Calculated properties

Task: estimate the r2SCAN+rVV10 with HSE06 band edges result for a Zr-on-Mo antisite in Mo₂ZrO₈ (C2/m, no. 12) (in the growth that favours it most).
Answer: formation energy with Fermi level at valence band top (charge -2) 8.12 eV

Task: estimate the r2SCAN result for PtPdRhMo (P4mm, no. 99).
Answer: absorption of a small sphere in water (400 to 700 nm) 8.4 μm²/μm³ and absorption of a small sphere in water (700 to 1350 nm) 2.8 μm²/μm³

Task: estimate the B3LYP result for SnS (P3m1) (+1.5% biaxial strain in the (0001) plane, other dimensions held).
Answer: calculated smallest direct gap 2.240 eV
Experimentally, unstrained SnS (orthorhombic layered, Pnma) has a smallest direct gap of 1.33 eV (single crystal, 300 K, spectroscopic ellipsometry).

Q: What does PBEsol give for BiAlSr₂O₆ (I4/m, no. 87)?
A: The lowest optical phonon at the zone centre (negative if imaginary) is -49.62 cm⁻¹.

Task: estimate the r2SCAN+rVV10 result for amorphous 68.8SiO₂-27.1MgO-4.2La₂O₃ (mol%) (remark: a learned potential made the glass).
Answer: density 2.92 g/cm³

Task: estimate the r2SCAN result for BiLuO₄ (C2/c, no. 15).
Answer: hole mass (at 10° from c) 2.4 m_e, hole mass (at 10° from the normal to the bc plane) 3.2 m_e and hole mass (along b) 9.8 m_e

Q: What does r2SCAN+rVV10 give for PtCoS₄ (C2/m, no. 12)?
A: The wavelength (dip in reflectance) is 730 nm and the reflectance (dip in reflectance) is 41 %.

Q: What does r2SCAN+rVV10 give for ZrTe₂ (0001) (P3̄m1) grown on BaGeO₃ (001) (P2₁2₁2₁)?
A: The shortest distance across is 3.08 Å and the interface dipole is 0.478 eV.

Task: estimate the r2SCAN result for SnRh₅Mg₂Si₂ (P4/mbm, no. 127).
Answer: plasma frequency 3.25 eV, rms Fermi velocity 5.13 ×10⁵ m/s, resistivity times mean free path 25.4 ×10⁻¹⁶ Ω m², lowest plasma frequency 2.06 eV, highest plasma frequency 4.82 eV and resistivity times mean free path along best axis 12.4 ×10⁻¹⁶ Ω m²

Task: estimate the r2SCAN result for NaOH·H2O (Pbca).
Answer: density 1.80 g/cm³, energy above competing phases 10 meV/atom and cohesive energy 3.55 eV/atom
In experiments on it, the density is 1.72 g/cm³ (orthorhombic).

Task: estimate the r2SCAN+U shifted to the HSE06 gap result for orthorhombic CaVO3 (Pnma).
Answer: refractive index at long wavelengths 2.51, electronic permittivity 6.31, refractive index at 589 nm 2.94, birefringence at long wavelengths 0.270, birefringence at 589 nm 0.689 and onset of direct absorption at 1 per μm 1.94 eV

Q: What does r2SCAN give for the LaPb₄NaSe₆(100) surface (I4₁/amd, no. 141)?
A: The surface energy is 0.25 J/m².